When C$_{15}$H$_{11}$Cl$_2$N$_3$O$_2$S in P$\bar{1}$ is calculated with r2SCAN+rVV10, the hull distance is 304 meV/atom, the cohesion energy is 5.04 eV atom⁻¹ and the calculated density is 1.57 g cm⁻³. In the lab, LuB12 (Fm-3m) shows a plasma energy of 4.9 eV (fit to optical spectra). We ran r²SCAN on LuB12 in Fm-3m and found that its plasma frequency is 5.42 eV, its rms electron group velocity at E$_F$ is 10.9 ×10⁵ m/s and its ρ$_{0λ}$ product is 18.3 ×10⁻¹⁶ Ω m². We ran r²SCAN on Gd$_3$Cu$_3$Sb$_4$ in I$\bar{4}$3d and found that its vibrational free energy at 50 K is 22 meV/atom, its vibrational free energy at 100 K is 17 meV/atom, its vibrational free energy at 200 K is -8 meV/atom, its vibrational free energy at 298 K is -44 meV/atom, its vibrational free energy at 600 K is -199 meV/atom and its vibrational free energy at 1000 K is -465 meV/atom. We ran r²SCAN on ZrNbO4F in P2221 and found that its frequency of the most intense Raman mode is 813 cm-1, its percentage of the total Raman spectral area in the strongest line is 30, its absolute Raman scattering efficiency of the strongest line is 520 ×10⁻⁹ per cm per sr, its Raman scattering efficiency integrated over the whole spectrum is 1700 ×10⁻⁹ per cm per sr and its mean ε$_∞$ is 4.27. We ran HSE on Ba6Mn5O16 in Cmce and found that its calculated E$_g$ (direct) is 3.71 eV. We ran r2SCAN + SOC on electrons in Sr$_2$CuGaO$_3$S in P4/nmm and found that its S (900 K, doping 1e+18 cm⁻³) is -488 uV/K, its S (900 K, doping 1e+19 cm⁻³) is -294 uV/K and its S (900 K, doping 1e+20 cm⁻³) is -120 uV/K. When interstitial Ge in Ga$_2$GeTe in I$\bar{4}$2d is calculated with r2SCAN+rVV10 with HSE06 band edges (remark: further charges may be stable), the photoluminescence linewidth at room temperature for recombination of a valence-band hole with the defect in charge state -2 is 0.25 eV. When BaCdSn$_2$F$_8$ in P2/m is calculated with r2SCAN+rVV10, the zz component of the Ba electric-field-gradient tensor in its principal axis system is 8.57 ×10²¹ V/m², the η$_Q$(Ba) is 0.75, the magnitude of the Ba quadrupole coupling constant is 48.9 MHz, the Ba NQR frequency ν$_{NQR}$ (highest line) is 26.6 MHz, the zz component of the Cd electric-field-gradient tensor in its principal axis system is -17.1 ×10²¹ V/m² and the η$_Q$(Cd) is 0.51. When Sr12Au6N in R-3 is calculated with r²SCAN, the ρ × λ (worst axis) is 53.0 ×10⁻¹⁶ Ω m². When Ga$_3$B$_2$As$_5$ in Imm2 is calculated with GGA-PBEsol, the effective mass of electrons is 0.30 m_e. We ran HSE06 + SOC on Al$_{0.875}$Ga$_{0.125}$As$_{0.0625}$Sb$_{0.9375}$/Zn$_{0.9375}$Hg$_{0.0625}$Te on a (110) GaSb substrate and found that its valence band discontinuity ΔE$_v$ (positive if higher in Al$_{0.875}$Ga$_{0.125}$As$_{0.0625}$Sb$_{0.9375}$) is 0.373 eV, its calculated band gap E$_g$ of Al$_{0.875}$Ga$_{0.125}$As$_{0.0625}$Sb$_{0.9375}$ is 1.441 eV and its calculated band gap E$_g$ of Zn0.9375Hg0.0625Te is 1.774 eV. When Cs$_2$KLaF$_6$ in P2$_1$/c is calculated with r²SCAN, the effective electron mass along c* is 0.50 m_e, the electron effective mass along [010] is 0.50 m_e and the effective electron mass in the a direction is 0.52 m_e.